First-principles data

V-Co-Ir compound V$_{4}$CoIr$_{5}$ in P4/mmm, no. 123 by r2SCAN => cell volume per atom 13 Å³/atom
CoRhIn2 in Fm-3m by r2SCAN => cell volume per atom 16 Å³/atom
GeIF$_{3}$ in Cmc2$_{1}$, no. 36, under 3 GPa pressure by rVV10 => cell volume per atom 19 Å³/atom
C3H2Cl3N3 in P21/c by r2SCAN+rVV10 => cell volume per atom 15 Å³/atom; vs experimental value: volume = 15.32 Å³/atom (173 K, diffraction)
Ta-Pd-Cu compound TaPdCu$_{4}$ in F$\bar{4}$3m, no. 216 by r2SCAN => cell volume per atom 13 Å³/atom
CsLaPo$_{2}$ in R$\bar{3}$m, no. 166 by r2SCAN+rVV10 => cell volume per atom 45 Å³/atom
hafnium tantalum vanadium carbide (HfTa$_{2}$VC$_{3}$) in R3m, no. 160 by PET-OMat-S (machine-learned potential) => cell volume per atom 12 Å³/atom
SnGeSi$_{6}$ in P222$_{1}$, no. 17, 2/2 SL by PBEsol => cell volume per atom 22 Å³/atom
lithium dysprosium thulium telluride (Li$_{4}$Dy$_{3}$TmTe$_{8}$) in R$\bar{3}$m, no. 166 by r2SCAN+rVV10 => cell volume per atom 28 Å³/atom
chromium nitride (Cr$_{2}$N) in P$\bar{3}$1m, no. 162 by r2SCAN => cell volume per atom 10 Å³/atom; vs experimental value: volume = 9.97 Å³/atom (diffraction)
titanium selenide (TiSe$_{2}$) in R$\bar{3}$c, no. 167 by rev-vdW-DF2 => cell volume per atom 23 Å³/atom; vs experimental value: TiSe2 (P-3m1): volume = 21.60 Å³/atom (diffraction)
La-Mg-In-Al compound LaMgIn$_{2}$Al in I$\bar{4}$m2, no. 119 by r2SCAN => cell volume per atom 25 Å³/atom